Calculated properties

[r²SCAN linear response] trigonal potassium hexafluororhodate(IV) (#164): magnon bandwidth from linear-response theory = 5 meV, Curie-Weiss temperature from linear response = -9 K, magnon velocity from linear response = 3.4 km s⁻¹
[LDA] magnesium metagermanate ilmenite: electron band mass = 0.35 m_0
[SevenNet-0 (machine-learned potential)] tetragonal NbRuAl2 (#119): softest optical mode frequency at q = 0 (negative if unstable) = 86.08 cm⁻¹
[r2SCAN] tetragonal Lu2Rh (#139): fraction of incident solar radiation absorbed by a flat surface = 43 %, LSPR quality factor −ε′/ε″ (λ = 633 nm) = 0.44, optical reflectivity at a wavelength of 633 nm = 58 %, visible light transmittance of a film 10 nm thick = 46 %
[r2SCAN] tetragonal Rb5LiMoO6 (#111): mean atomic volume = 26.4 A^3/atom
[r²SCANh] cubic Sr2TiGeO6 (#225): computed band gap = 4.10 eV
[LAK] cubic TiPtSi (#216): computed band gap = 1.17 eV
[r²SCAN+U] tetragonal Li3NiF4 (#139): mean atomic volume = 9.3 A^3/atom
[LDA] trigonal Ga3P2Sb (#156): lattice parameter along the a axis = 3.972 Å, cell length c = 9.759 Å, density = 4.893 g/cm^3, average nearest-neighbor distance = 2.377 Å, minimum atomic pair distance r_min = 2.322 Å
[r2SCAN] Al4P3As (P-4m2): electron band mass = 0.31 m_0
[PET-OMAD-S (machine-learned potential)] rocksalt lanthanum monoantimonide: mean atomic volume = 34.1 A^3/atom; vs measured: volume 34.35 Å³/atom (diffraction)
[a test of r²SCAN+rVV10's magnetic order (no splitting calculated)] orthorhombic niobium(IV) iodide (#36): HSE06-calculated average altermagnetic (AM) splitting of opposite-spin bands = 0.000 eV
[PBE] löllingite-type ruthenium diarsenide: B_0 = 150 GPa
[r2SCAN] hexagonal Sc3CuAl3Ge2 (#189): density = 4.56 g/cm^3, decomposition energy (negative if stable) = -32 meV per atom, E_coh = 4.52 eV atom⁻¹, N(E_F) = 0.43 per eV per atom
[PBE] orthorhombic EuGa2 (#74): magnetic moment = 2.36 μB/atom
[r2SCAN] rhombohedral Ta5AlC4 (#166): formation energy = -0.61 eV atom⁻¹